We ran DFT (r2SCAN) on TaO(AsO4) (space group Pnma) and found that its electrons per atom (filled shells, Ta 5d) is 2.3, its band centre from the valence band top (filled shells, Ta 5d) is -3.92 eV, its electrons per atom (filled shells, As 4s) is 0.5, its band centre from the valence band top (filled shells, As 4s) is -9.12 eV, its electrons per atom (filled shells, As 4p) is 1.1 and its band centre from the valence band top (filled shells, As 4p) is -5.14 eV.
We ran the RPA on the spins' coupling (on r2SCAN+U's orbitals) on CuVF6 (copper vanadium fluoride) (space group P-1) and found that its lead of parallel spins by the RPA is -7 meV per magnetic atom.
We ran DFT (r2SCAN) on ZnTiSb2O6 (space group P1) and found that its largest longitudinal e is 4.01 C/m², its largest longitudinal g is 220 mV m/N, its largest thickness coupling k2 is 54.4 %, its largest shear thickness coupling k2 is 62.6 %, its largest clamped film e31f is 4.64 C/m² and its largest harvesting figure is 30.9 GPa.
We ran r2SCAN+rVV10 with HSE06 band edges on I4/mmm Ba4As2O(001) on R-3c GaF3(10-14) and found that its valence offset (film less substrate) is 7.95 eV and its conduction offset (film less substrate) is 1.32 eV.
When the MgCl2(0001) [P-3m1]/ZnF2(100) [P42/mnm] interface is calculated with r2SCAN+rVV10 with HSE06 band edges, the valence offset (film less substrate) is 1.34 eV and the conduction offset (film less substrate) is 2.19 eV.
When CsMnCr(CN)6 (space group F-43m) is calculated with DFT (r2SCAN), the mean spins with what they induce (Mn) is 4.94 μB and the mean spins with what they induce (Cr) is 2.94 μB.
We ran DFT (r2SCAN) on CaBiO(PO4) (space group P-1) and found that its isochoric specific heat at 298 K is 0.398 J/(g K).
We ran r2SCAN+rVV10 on Y6Te5Se (space group C2/m) and found that its field gradient Vzz (Se) is 0.96 ×10²¹ V/m² and its field gradient's asymmetry (Se) is 0.27.
We ran B3LYP on Sr2ZnSn2OS6 (space group P-421m) and found that its formation energy is -1.39 eV/atom.
We ran DFT (r2SCAN) on the (111) face of MnFe3PtB4 (manganese iron platinum boride) (space group P42mc) and found that its surface energy is 1.94 J/m2.
We ran DFT (r2SCAN) on M-YTaO4 (space group C2/c) and found that its vibrational free energy (50 K) is 68 meV/atom, its vibrational free energy (100 K) is 67 meV/atom, its vibrational free energy (200 K) is 58 meV/atom, its vibrational free energy (298 K) is 42 meV/atom, its vibrational free energy (600 K) is -44 meV/atom and its vibrational free energy (1000 K) is -212 meV/atom.
We ran DFT (r2SCAN) on indium disilicate (space group C2/m) (uniaxial [010] strain of -2.4%, laterally clamped) (remark: without LO-TO splitting) and found that its highest zone-center phonon frequency is 1158 cm-1. Experimentally, unstrained In2Si2O7 (C2/m) has a highest zone-centre phonon of 1175 cm⁻¹ (infrared spectroscopy).
We ran v2-sregTM on the (100) face of V5Sn intermetallic (space group Cmmm) (film thickness 8.7 Å) and found that its calculated band gap is 0.00 eV.
When scheelite-type LiBiF4 is calculated with DFT (r2SCAN), the electron mass (in the ab plane) is 1.3 m_e and the electron mass (along c) is 6.2 m_e.
When CuAs4S3Cl (space group Pbcm) is calculated with r2SCAN+rVV10, the mean electron effective mass is 0.85 m_e.
We ran DFT (r2SCAN) on MgBeSi2P4 (space group I-4) and found that its elastic constant (C16) is -0.2 GPa.
We ran r2SCAN + SOC on SrAg2GeSeS3 (space group P1) (remark: The undoped crystal's own electrons and holes change the coefficient by 10 μV/K or more up to 10¹⁸ per cm³ at 900 K, and the second set's often at heavier doping and lower temperature too. Those values hang on the gap, and on giving electrons and holes the same relaxation time. r2SCAN usually makes a gap too narrow. HSE06 gives these bands a gap of 1.25 eV) and found that its undoped Seebeck coefficient with scattering by density of states (600 K) is -305 μV/K and its undoped Seebeck coefficient with scattering by density of states (900 K) is -138 μV/K.
When LaCuMnGe2 (lanthanum copper manganese germanide) (space group I-4m2) is calculated with PET-OMat-S (machine-learned potential), the lowest optical phonon at the zone centre (negative if imaginary) is 83.97 cm⁻¹.
When Ba2GdNpO6 (barium gadolinium neptunium oxide) (space group Fm-3m) is calculated with r2SCAN+U, the volume is 16.9 Å³/atom.
When LaY2As3 (lanthanum yttrium arsenide) (space group Immm) is calculated with r2SCAN+rVV10, the mean Bader charge (La) is 1.65 e, the mean Bader charge (Y) is 1.83 e and the mean Bader charge (As) is -1.77 e.
When PbFeO(BO3) (space group Pnma) is calculated with r2SCAN, corrected for spin-orbit coupling, the formation energy is -1.87 eV/atom.
When Na2Al(OH)4Cl (space group P4/nmm) is calculated with DFT (r2SCAN), the rms displacement at 298 K (H, c) is 0.189 Å, the rms displacement at 298 K (H, perpendicular to c) is 0.186 Å, the rms displacement at 298 K (Cl, c) is 0.126 Å and the rms displacement at 298 K (Cl, perpendicular to c) is 0.135 Å.
We ran SCAN on InAl2P3 (space group C2/m) and found that its calculated smallest direct gap is 0.952 eV.
We ran r2SCAN+rVV10 on Fd-3m Ge(100) on Pna21 MgSiN2(100) and found that its work of separation is 1.69 J/m², its shortest distance across is 1.90 Å and its interface dipole is 0.654 eV.